Formula & Symmetry & Case & measured & Method & Remark & Result \\
\hline
CuScS$_2$ & C2/m & - & - & r2SCAN & - & heat of formation -1.47 eV/atom \\
RbClF & P4/mmm & - & - & HSE06 & - & calculated energy band gap 3.97 eV \\
Ti5Co4In & P4/mmm & - & - & r2SCAN & - & density of states at the Fermi level 0.56 per eV per atom \\
Ca2MnAlSe5 & Cmc21 & - & - & r2SCAN & - & shear modulus 19.6 GPa; tensile modulus 51.1 GPa; transverse contraction ratio 0.31; theoretical density 4.30 g cm⁻³; bulk modulus B 43.5 GPa; universal anisotropy index A^U 1.5 \\
SrLa$_3$Te$_4$ & Cmmm & wavelength: 633, thickness: 10 & - & PBEsol, for the best-conducting or the mean polarisation & above a zero of ε1 at 1.46 eV that is too damped to count & lowest plasmon resonance energy (max-conductivity or avg. polarization) 9.99 eV \\
Ag(001) on HfO2(110) (polar orthorhombic hafnia structure) & - & - & - & r2SCAN+rVV10 & - & equilibrium interface separation d$_{eq}$ 2.27 angstrom \\
thallous arsenate & P6$_3$ & - & - & r2SCAN & - & C11 16.3 GPa; C12 3.1 GPa; C13 9.5 GPa; C33 31.5 GPa; C44 13.5 GPa \\
Rb$_4$CaBr$_6$ & R$\bar{3}$c & - & - & r2SCAN+rVV10 & - & volume per atom 36.5 Å³ per atom \\
37Ta$_2$O$_5$·34.2SiO$_2$·28.8ZrO$_2$ glass & - & - & - & r2SCAN+rVV10 & a learned potential made the glass & phonon heat capacity C$_v$(100 K) in the harmonic approximation 0.148 kJ/(kg K); phonon heat capacity C$_v$(150 K) in the harmonic approximation 0.221 kJ/(kg K); phonon heat capacity C$_v$(200 K) in the harmonic approximation 0.279 kJ/(kg K); phonon heat capacity C$_v$(250 K) in the harmonic approximation 0.324 kJ/(kg K); phonon heat capacity C$_v$(300 K) in the harmonic approximation 0.359 kJ/(kg K); phonon heat capacity C$_v$(400 K) in the harmonic approximation 0.407 kJ/(kg K) \\
ZnInAsTe & R3m & - & - & r2SCAN+rVV10 & - & average phonon frequency of the Zn atoms 140 cm-1; average phonon frequency of the In atoms 120 cm-1; average phonon frequency of the As atoms 175 cm-1; average phonon frequency of the Te atoms 114 cm-1 \\
CuCrAsO6 & P42nm & - & - & r2SCAN+U & - & bulk-to-shear modulus ratio 2.54; v$_l$ 7.81 km/s; transverse elastic wave velocity v$_t$ 3.96 km/s; average sound speed v$_{avg}$ 4.44 km/s; characteristic Debye temperature Θ 627 K; κ$_{min}$ 2.0 W m-1 K-1 \\
hexagonal lanthanum(III) oxide & P$\bar{3}$m1 & Y$_{La}$-V$_{La}$ & - & r2SCAN & the host may rearrange around Y_La–v_La(0); the host may rearrange around v_La(0) & E$_{bind}$ (positive = bound) for Y$_{La}^{0}$ + V$_{La}^{0}$ ⇌ (Y$_{La}$-V$_{La}$)$^{0}$ 0.19 eV \\
iron digermanide & I4/mcm & - & ordered moment = 1.2 μB (tetragonal Al2Cu type, for Fe) & r2SCAN & - & site-resolved spin magnetic moment of Fe 2.08 μ_B \\
Si$_{0.85}$B$_{0.15}$O$_{0.77}$N$_{0.77}$ glass & - & - & - & r2SCAN+rVV10 & a learned potential made the glass & clamped-ion relative permittivity 3.09; ε$_s$ 5.95 \\
ScAlGe & Pnma & - & - & r2SCAN & - & minimum aluminum–germanium bond distance d$_{min}$ 2.59 angstrom; minimum scandium–germanium bond distance d$_{min}$ 2.80 angstrom \\
ordered Ga$_{0.125}$Al$_{0.875}$N & Cm & V$_{N}$, at (0.15, 0.25, 0.17) on the 4b Wyckoff position & - & HSE06 & further charges may be stable & zero-phonon energy for hole capture at a centre of charge 0 4.01 eV; relaxation energy for hole capture in charge state 0 0.94 eV; avg. phonon energy (h⁺ capture at q = 0) 63 meV; lower limit of the Huang-Rhys parameter for hole capture at q = 0 14.8; classical hole capture barrier from the configuration coordinate diagram (initial charge 0) 2.51 eV; photoluminescence peak energy for radiative recombination of a valence-band hole with the defect in charge state 0 3.07 eV \\
CrRh$_2$Ir & Amm2 & 193Ir Mössbauer spectrum & - & r2SCAN & - & Ir Mössbauer shift δ (w.r.t. Ir metal) 0.90 mm/s \\
Cd$_3$Zn$_2$SSe$_4$ & R3m & - & - & HSE06 & - & lattice parameter along the a axis 4.174 angstrom; c 51.49 angstrom; theoretical density 5.231 g cm⁻³; average nearest-neighbor distance 2.525 angstrom; shortest interatomic contact 2.463 angstrom \\
ScCu$_2$Si$_2$ & I4/mmm & - & - & r2SCAN & - & imaginary dielectric function ε$_2$ (interband only) at 0.5 eV 52; imaginary dielectric function ε$_2$ (interband only) at 0.75 eV 30; imaginary dielectric function ε$_2$ (interband only) at 1 eV 18; imaginary dielectric function ε$_2$ (interband only) at 1.25 eV 21; imaginary dielectric function ε$_2$ (interband only) at 1.5 eV 21; imaginary dielectric function ε$_2$ (interband only) at 2 eV 21 \\
Rb3UCl6 & P21/c & - & - & r2SCAN+U shifted to the HSE06 gap & - & long-wavelength index of refraction 1.63; ion-clamped dielectric constant 2.64; refractive index at 589 nm 1.66; Δn(λ → ∞) 0.007; birefringence (λ = 589 nm) 0.008; Abbe number V$_d$ 20 \\
Y$_4$RuCd & F$\bar{4}$3m & 99Ru Mössbauer spectrum & - & r2SCAN & - & Ru Mössbauer shift δ (w.r.t. Ru metal) 0.25 mm/s; signed quadrupole coupling constant (QCC) of Ru 0.56 mm/s; electric field gradient (EFG) V$_{zz}$ at ruthenium nuclei 7.27 ×10²¹ V/m²; EFG asymmetry (Ru) 0.00 \\
Mg$_2$Al$_2$Te$_2$Se$_3$ & P$\bar{3}$m1 & T = 300 K & - & r2SCAN+rVV10 & - & a-axis lattice thermal conductivity of a single 100 nm grain 3.4 W m-1 K-1; lattice thermal conductivity along the b axis within a single 100 nm grain 3.4 W m-1 K-1; intragrain lattice thermal conductivity along c for a grain size of 100 nm 0.43 W m-1 K-1 \\
VNiRhPt & I$\bar{4}$m2 & - & - & r2SCAN & - & bare conduction-electron plasma energy E$_p$ 3.93 eV; energy of the lowest-lying plasmon 22.67 eV; solar absorptivity of the opaque material 32 %; visible light transmittance of a 10 nm film 7 %; width of the energy range where the principal components of Re ε differ in sign 0.00 eV; average interband contribution to Im(ε) in the 800–2500 nm range 56 \\
In$_2$GaAs$_3$ & I$\bar{4}$m2 & - & - & HSE06 + SOC & - & σ/τ at zero doping and T = 600 K 0.021 ×10¹⁸ per Ω m s; σ/τ at zero doping and T = 900 K 0.19 ×10¹⁸ per Ω m s \\